In₆MoO₁₂ (R3̄), In self-interstitial by DD-RSH-CAM → transition level above valence band (+3/+2) 3.09 eV, transition level below conduction band (+3/+2) 1.42 eV
Rb₂S(110) (Fm3̄m) covered by CaHCl(001) (P4/nmm) by r2SCAN+rVV10 with HSE06 band edges → valence offset (film less substrate) -2.53 eV, conduction offset (film less substrate) -0.573 eV
In0.5Al0.5As0.5625Sb0.4375/GaSb on GaSb(001) by HSE06 + SOC → electron barrier from the first layer into the second 0.089 eV, hole barrier from the first layer into the second -0.490 eV, computed first layer's gap 0.990 eV, computed second layer's gap 0.589 eV
B₆Rh₁₂Sr (R3̄m) by r²SCAN → bulk modulus 223 GPa
C₃H₉Br₂N (P2₁/c) by r2SCAN+rVV10 → field gradient Vzz (N) -2.23 ×10²¹ V/m², field gradient's asymmetry (N) 0.92, quadrupole coupling size (N) 1.10 MHz, highest NQR line (N) 1.08 MHz
C₂PuW (Pnma), (101) slab, outermost layer Pu, subsurface C by r²SCAN → moment within spheres of topmost atoms (Pu) 4.36 μB
interface between Ca(001) and WC-terminated W₂C(110) by r2SCAN+rVV10 → work of separation 2.67 J/m², work of adhesion (at most twice the metal's surface energy) 1.10 J/m², contact angle 0 degrees, spacing 1.53 Å
double perovskite Ba₂LuO₆Ru, initially P1̄ by HSE12 (remark: not the ground state) → computed band gap 2.66 eV
BiBr₆Cs₂Na (P2₁/c) by r2SCAN+rVV10 → band centre from the valence band top (filled shells, Br 4p) -1.17 eV
Al₂MgNi (Cmcm) by r²SCAN → nearest neighbours (Ni–Al) 2.45 Å, nearest neighbours (Mg–Ni) 2.58 Å
calcite-type vanadium(III) borate (R3̄c) by r2SCAN+U+rVV10 → largest atomic moment 1.60 μB, magnetisation 0.52 T, lead of parallel spins over the best other order 7 meV per magnetic atom [experimental value: saturation moment per atom 0.362 μB (single crystal, static magnetisation)]
CGe₂NZr₄ (P3̄m1) by r²SCAN → unscreened plasma energy of free electrons 5.04 eV, least unscreened plasma energy over polarisations 3.75 eV, lowest plasmon 18.26 eV, sunlight absorbed by an opaque piece 42 %, daylight through a 10 nm film 25 %, width of hyperbolic range 0.00 eV
CH₃SnNO (Pnma) by HSE06+D3(BJ) → computed band gap 5.96 eV
NbRu2 (P63/mmc) by GGA-PBEsol → volume 15.1 Å³ per atom
Ga₃Sc₂Si₂ (C2/m) by r²SCAN → plasma frequency 4.52 eV, rms Fermi velocity 6.99 ×10⁵ m/s, resistivity times mean free path 17.9 ×10⁻¹⁶ Ω m², lowest plasma frequency 4.21 eV, highest plasma frequency 4.78 eV, resistivity times mean free path along best axis 16.1 ×10⁻¹⁶ Ω m²
HfTaSSe3 (P3m1), I substituting for S, 1 in 4 by rVV10 → substitution energy 0.03 eV